{"formula": "RhSb₂O₆", "sg": "P4₂/mnm, #136", "xc": "DFT (r2SCAN)", "remark": "metallic, and in good metals electrons carry most of the heat", "bulk/shear modulus ratio": 2.48, "vl [km/s]": 6.73, "shear-wave speed cs [km/s]": 3.45, "mean sound speed [km/s]": 3.86, "T_Debye [K]": 504, "minimum lattice contribution to the thermal conductivity [W/(m K)]": 1.5}
{"formula": "La2NiCuSi4", "sg": "Amm2", "xc": "DFT (r2SCAN)", "remark": "metallic, and in good metals electrons carry most of the heat", "bulk/shear modulus ratio": 1.55, "vl [km/s]": 5.86, "shear-wave speed cs [km/s]": 3.45, "mean sound speed [km/s]": 3.83, "T_Debye [K]": 432, "minimum lattice contribution to the thermal conductivity [W/(m K)]": 1.0}
{"formula": "C12H12N2O2S", "sg": "P-1", "xc": "r²SCAN+rVV10", "bulk/shear modulus ratio": 2.06, "vl [km/s]": 3.64, "shear-wave speed cs [km/s]": 1.98, "mean sound speed [km/s]": 2.20, "T_Debye [K]": 311, "minimum lattice contribution to the thermal conductivity [W/(m K)]": 0.95}
{"formula": "SrMg₈Zn₄", "sg": "I4/mmm, #139", "xc": "DFT (r2SCAN)", "remark": "metallic, and in good metals electrons carry most of the heat", "bulk/shear modulus ratio": 1.45, "vl [km/s]": 5.14, "shear-wave speed cs [km/s]": 3.08, "mean sound speed [km/s]": 3.41, "T_Debye [K]": 369, "minimum lattice contribution to the thermal conductivity [W/(m K)]": 0.83}
{"formula": "Ag₂Au₃Ga₂", "sg": "C2/m, #12", "xc": "DFT (r2SCAN)", "remark": "metallic, and in good metals electrons carry most of the heat", "bulk/shear modulus ratio": 4.59, "vl [km/s]": 3.17, "shear-wave speed cs [km/s]": 1.30, "mean sound speed [km/s]": 1.47, "T_Debye [K]": 169, "minimum lattice contribution to the thermal conductivity [W/(m K)]": 0.48}
{"formula": "Y₃Zr₄", "sg": "P6₃/m, #176", "xc": "DFT (r2SCAN)", "remark": "metallic, and in good metals electrons carry most of the heat", "bulk/shear modulus ratio": 2.32, "vl [km/s]": 4.27, "shear-wave speed cs [km/s]": 2.24, "mean sound speed [km/s]": 2.50, "T_Debye [K]": 248, "minimum lattice contribution to the thermal conductivity [W/(m K)]": 0.54}
{"formula": "Ti₅In₆", "sg": "Immm, #71", "xc": "DFT (r2SCAN)", "remark": "metallic, and in good metals electrons carry most of the heat", "bulk/shear modulus ratio": 2.05, "vl [km/s]": 4.47, "shear-wave speed cs [km/s]": 2.43, "mean sound speed [km/s]": 2.71, "T_Debye [K]": 297, "minimum lattice contribution to the thermal conductivity [W/(m K)]": 0.70}
{"formula": "La₃Pd₄As₄", "sg": "Immm, #71", "xc": "DFT (r2SCAN)", "remark": "metallic, and in good metals electrons carry most of the heat", "bulk/shear modulus ratio": 2.26, "vl [km/s]": 4.46, "shear-wave speed cs [km/s]": 2.35, "mean sound speed [km/s]": 2.63, "T_Debye [K]": 282, "minimum lattice contribution to the thermal conductivity [W/(m K)]": 0.66}
{"formula": "KNb₄O₅F", "sg": "P4/mmm, #123", "xc": "DFT (r2SCAN)", "remark": "metallic, and in good metals electrons carry most of the heat", "bulk/shear modulus ratio": 1.67, "vl [km/s]": 7.05, "shear-wave speed cs [km/s]": 4.07, "mean sound speed [km/s]": 4.51, "T_Debye [K]": 569, "minimum lattice contribution to the thermal conductivity [W/(m K)]": 1.5}
{"formula": "ScNb₄C₄", "sg": "I4/m, #87", "xc": "DFT (r2SCAN)", "remark": "metallic, and in good metals electrons carry most of the heat", "bulk/shear modulus ratio": 1.43, "vl [km/s]": 8.05, "shear-wave speed cs [km/s]": 4.84, "mean sound speed [km/s]": 5.36, "T_Debye [K]": 683, "minimum lattice contribution to the thermal conductivity [W/(m K)]": 1.8}
{"formula": "Ni₂Te₃Se", "sg": "C2/m, #12", "xc": "r²SCAN+rVV10", "remark": "metallic, and in good metals electrons carry most of the heat", "bulk/shear modulus ratio": 2.18, "vl [km/s]": 3.45, "shear-wave speed cs [km/s]": 1.84, "mean sound speed [km/s]": 2.06, "T_Debye [K]": 220, "minimum lattice contribution to the thermal conductivity [W/(m K)]": 0.51}
{"formula": "Fe₂CoSn", "sg": "F-43m, #216", "xc": "DFT (r2SCAN)", "remark": "metallic, and in good metals electrons carry most of the heat", "bulk/shear modulus ratio": 2.57, "vl [km/s]": 5.09, "shear-wave speed cs [km/s]": 2.58, "mean sound speed [km/s]": 2.89, "T_Debye [K]": 363, "minimum lattice contribution to the thermal conductivity [W/(m K)]": 1.0}
{"formula": "Y₆Rh₂AuTe₃", "sg": "C2/m, #12", "xc": "r²SCAN+rVV10", "remark": "metallic, and in good metals electrons carry most of the heat", "bulk/shear modulus ratio": 2.25, "vl [km/s]": 4.00, "shear-wave speed cs [km/s]": 2.11, "mean sound speed [km/s]": 2.36, "T_Debye [K]": 235, "minimum lattice contribution to the thermal conductivity [W/(m K)]": 0.51}
{"formula": "Nb7Rh", "sg": "R-3m", "xc": "DFT (r2SCAN)", "remark": "metallic, and in good metals electrons carry most of the heat", "bulk/shear modulus ratio": 2.97, "vl [km/s]": 5.53, "shear-wave speed cs [km/s]": 2.67, "mean sound speed [km/s]": 3.00, "T_Debye [K]": 345, "minimum lattice contribution to the thermal conductivity [W/(m K)]": 0.90}
{"formula": "Sc₃PdCu₂", "sg": "P-3m1, #164", "xc": "DFT (r2SCAN)", "remark": "metallic, and in good metals electrons carry most of the heat", "bulk/shear modulus ratio": 2.57, "vl [km/s]": 5.18, "shear-wave speed cs [km/s]": 2.62, "mean sound speed [km/s]": 2.94, "T_Debye [K]": 338, "minimum lattice contribution to the thermal conductivity [W/(m K)]": 0.87}
{"formula": "NbPd₂Zn₃", "sg": "P4/mmm, #123", "xc": "DFT (r2SCAN)", "remark": "metallic, and in good metals electrons carry most of the heat", "bulk/shear modulus ratio": 2.81, "vl [km/s]": 4.96, "shear-wave speed cs [km/s]": 2.44, "mean sound speed [km/s]": 2.74, "T_Debye [K]": 333, "minimum lattice contribution to the thermal conductivity [W/(m K)]": 0.92}
{"formula": "CaLaPtGe₂", "sg": "C2/m, #12", "xc": "DFT (r2SCAN)", "remark": "metallic, and in good metals electrons carry most of the heat", "bulk/shear modulus ratio": 1.92, "vl [km/s]": 4.17, "shear-wave speed cs [km/s]": 2.31, "mean sound speed [km/s]": 2.57, "T_Debye [K]": 267, "minimum lattice contribution to the thermal conductivity [W/(m K)]": 0.59}
{"formula": "C₈H₈N₂Br₂", "sg": "C2/m, #12", "xc": "r²SCAN+rVV10", "bulk/shear modulus ratio": 1.89, "vl [km/s]": 3.14, "shear-wave speed cs [km/s]": 1.75, "mean sound speed [km/s]": 1.95, "T_Debye [K]": 256, "minimum lattice contribution to the thermal conductivity [W/(m K)]": 0.72}
{"formula": "Sr₆Ir(CN₂)₂N₃", "sg": "P2₁2₁2, #18", "xc": "DFT (r2SCAN)", "bulk/shear modulus ratio": 2.19, "vl [km/s]": 4.56, "shear-wave speed cs [km/s]": 2.43, "mean sound speed [km/s]": 2.71, "T_Debye [K]": 311, "minimum lattice contribution to the thermal conductivity [W/(m K)]": 0.77}
{"formula": "Cs₃Ca₂F₇", "sg": "I4/mmm, #139", "xc": "DFT (r2SCAN)", "bulk/shear modulus ratio": 2.15, "vl [km/s]": 4.07, "shear-wave speed cs [km/s]": 2.18, "mean sound speed [km/s]": 2.44, "T_Debye [K]": 266, "minimum lattice contribution to the thermal conductivity [W/(m K)]": 0.63}
{"formula": "SrLaCoO₄", "sg": "Cmcm, #63", "xc": "r²SCAN+U", "bulk/shear modulus ratio": 1.69, "vl [km/s]": 6.66, "shear-wave speed cs [km/s]": 3.83, "mean sound speed [km/s]": 4.25, "T_Debye [K]": 542, "minimum lattice contribution to the thermal conductivity [W/(m K)]": 1.5}
{"formula": "BaPdCu₅P₂", "sg": "P4/mmm, #123", "xc": "DFT (r2SCAN)", "remark": "metallic, and in good metals electrons carry most of the heat", "bulk/shear modulus ratio": 3.12, "vl [km/s]": 4.04, "shear-wave speed cs [km/s]": 1.92, "mean sound speed [km/s]": 2.16, "T_Debye [K]": 252, "minimum lattice contribution to the thermal conductivity [W/(m K)]": 0.67}
{"formula": "Rb2MnCl4", "sg": "I4/mmm", "xc": "r²SCAN+U+rVV10", "bulk/shear modulus ratio": 2.36, "vl [km/s]": 3.63, "shear-wave speed cs [km/s]": 1.89, "mean sound speed [km/s]": 2.11, "T_Debye [K]": 205, "minimum lattice contribution to the thermal conductivity [W/(m K)]": 0.44}
{"formula": "C10H12I4N2Pb", "sg": "P21/c", "xc": "r²SCAN+rVV10", "bulk/shear modulus ratio": 2.84, "vl [km/s]": 2.61, "shear-wave speed cs [km/s]": 1.28, "mean sound speed [km/s]": 1.43, "T_Debye [K]": 174, "minimum lattice contribution to the thermal conductivity [W/(m K)]": 0.47}
{"formula": "La₂MgBi", "sg": "P4/mmm, #123", "xc": "r²SCAN+rVV10", "remark": "metallic, and in good metals electrons carry most of the heat", "bulk/shear modulus ratio": 1.54, "vl [km/s]": 3.57, "shear-wave speed cs [km/s]": 2.10, "mean sound speed [km/s]": 2.33, "T_Debye [K]": 220, "minimum lattice contribution to the thermal conductivity [W/(m K)]": 0.43}
{"formula": "sillimanite (Al₂SiO₅)", "xc": "DFT (r2SCAN)", "bulk/shear modulus ratio": 1.84, "vl [km/s]": 9.61, "shear-wave speed cs [km/s]": 5.39, "mean sound speed [km/s]": 6.00, "T_Debye [K]": 819, "minimum lattice contribution to the thermal conductivity [W/(m K)]": 2.4, "experimental value": "longitudinal speed of sound = 9.652 km/s (sillimanite, single crystal, Voigt average of single-crystal stiffnesses, Brillouin scattering), transverse speed of sound = 5.417 km/s (sillimanite, single crystal, Voigt average from single-crystal constants, Brillouin scattering), mean speed of sound = 5.927 km/s (measured elastic constants), Debye temperature = 900 K (calorimetric, adiabatic calorimetry below about 20 K)"}
{"formula": "CaAgAu₄", "sg": "F-43m, #216", "xc": "DFT (r2SCAN)", "remark": "metallic, and in good metals electrons carry most of the heat", "bulk/shear modulus ratio": 3.62, "vl [km/s]": 3.37, "shear-wave speed cs [km/s]": 1.52, "mean sound speed [km/s]": 1.71, "T_Debye [K]": 188, "minimum lattice contribution to the thermal conductivity [W/(m K)]": 0.49}
{"formula": "Ba₂CaB₆O₁₂", "sg": "R-3, #148", "xc": "DFT (r2SCAN)", "bulk/shear modulus ratio": 2.17, "vl [km/s]": 5.01, "shear-wave speed cs [km/s]": 2.68, "mean sound speed [km/s]": 2.99, "T_Debye [K]": 384, "minimum lattice contribution to the thermal conductivity [W/(m K)]": 1.1}
{"formula": "GdZn2", "sg": "Imma", "xc": "DFT (r2SCAN)", "remark": "metallic, and in good metals electrons carry most of the heat", "bulk/shear modulus ratio": 2.19, "vl [km/s]": 3.64, "shear-wave speed cs [km/s]": 1.94, "mean sound speed [km/s]": 2.17, "T_Debye [K]": 238, "minimum lattice contribution to the thermal conductivity [W/(m K)]": 0.57}
{"formula": "lithium indium double tungstate", "sg": "C2/c, #15", "xc": "DFT (r2SCAN)", "bulk/shear modulus ratio": 1.95, "vl [km/s]": 4.79, "shear-wave speed cs [km/s]": 2.65, "mean sound speed [km/s]": 2.95, "T_Debye [K]": 388, "minimum lattice contribution to the thermal conductivity [W/(m K)]": 1.1}
{"formula": "Sr₂ZnAl₂", "sg": "C2/m, #12", "xc": "DFT (r2SCAN)", "remark": "metallic, and in good metals electrons carry most of the heat", "bulk/shear modulus ratio": 1.59, "vl [km/s]": 4.34, "shear-wave speed cs [km/s]": 2.54, "mean sound speed [km/s]": 2.81, "T_Debye [K]": 277, "minimum lattice contribution to the thermal conductivity [W/(m K)]": 0.57}
{"formula": "Cu2HfSe3", "sg": "C2/m", "xc": "DFT (r2SCAN)", "bulk/shear modulus ratio": 2.06, "vl [km/s]": 3.52, "shear-wave speed cs [km/s]": 1.91, "mean sound speed [km/s]": 2.13, "T_Debye [K]": 230, "minimum lattice contribution to the thermal conductivity [W/(m K)]": 0.54}